Computed values

[DFT (r2SCAN)] Be2 Zr1 (space group P6/mmm): ΔH_f = -0.19 eV per atom
[PBE+D3] Bi1 Br1 S1 (space group Pnma): ΔH_f = -0.55 eV per atom [measured: formation enthalpy = -168 kJ/mol (at 298 K, from decomposition pressures)]
[DFT (r2SCAN)] Al1 Ca1 Ga1 (space group P6̄m2): ΔH_f = -0.44 eV per atom
[DFT (r2SCAN)] Nd2 Ni1 Sb2 (space group P4̄m2): ΔH_f = -1.14 eV per atom
[DFT-PBEsol] Zr3Hg (space group Pm-3n): ΔH_f = -0.27 eV per atom
[DFT-PBEsol] chalcopyrite CdGeAs₂: ΔH_f = -0.06 eV per atom [measured: formation enthalpy = -64.8 kJ/mol]
[r2SCAN+rVV10] Ca6 H2 I1 N3 (space group P3̄m1): ΔH_f = -1.11 eV per atom
[r2SCAN+rVV10] Cl6 Hg1 Zn4 (space group P222₁): ΔH_f = -1.09 eV per atom
[r2SCAN+rVV10] O1 Pb1 (space group P4̄2₁m): ΔH_f = -1.24 eV per atom [measured: O1 Pb1 (α, tetragonal, P4/nmm): formation enthalpy = -219 kJ/mol, or -1.13 eV/atom]
[r2SCAN+rVV10] Cs1 P1 Zn1 (space group P6₃/mmc): ΔH_f = -0.55 eV per atom
[DFT (r2SCAN)] Li3MnOF3 (space group P4/nmm): ΔH_f = -2.81 eV per atom
[hybrid DFT (HSE06)] O12 Ra4 Si3 Ti1 (space group P1): ΔH_f = -3.04 eV per atom